First-principles data

SnO (Pca2_1), Cu incorporated on the Sn sublattice (CuSn), 1-in-16 replacement by DD-PBE0 (remark: doubtful) => calculated largest Eg near the Fermi energy 1.375 eV; vs experimental value: undoped SnO (P4/nmm): band gap 0.7 eV
Cd5Hg3Se4Te4 (Pm), As incorporated on the Te sublattice (AsTe) (site 1 of 4), 1-in-8 replacement by HSE => calculated largest Eg near the Fermi energy 0.364 eV, calculated occupied-unoccupied gap 0.000 eV
K2Na2SeTe (P4mm) by SG4 => calculated largest Eg near the Fermi energy 1.867 eV, calculated occupied-unoccupied gap 1.867 eV
BaP10 (Cmc21) by vdW-DF-cx => calculated largest Eg near the Fermi energy 1.257 eV, calculated occupied-unoccupied gap 1.257 eV
LiCdInSe3 (Cm), P incorporated on the Se sublattice (PSe) (next to 1 Cd, 2 In and 1 Li), 1-in-18 replacement by r2SCAN+D3(BJ) => calculated largest Eg near the Fermi energy 1.547 eV, calculated occupied-unoccupied gap 0.000 eV
Ag2HgI4 (I-4) by HSE => calculated largest Eg near the Fermi energy 2.253 eV, calculated occupied-unoccupied gap 2.253 eV; vs experimental value: Ag2HgI4 (I-4): band gap 2.45 eV (nanostructure, diffuse reflectance)
Sr2ZnNSb (P2_1/m) by HSE => calculated largest Eg near the Fermi energy 1.041 eV, calculated occupied-unoccupied gap 1.041 eV
In4GaAl2As7 (R3m) by HSE => calculated largest Eg near the Fermi energy 0.712 eV, calculated occupied-unoccupied gap 0.712 eV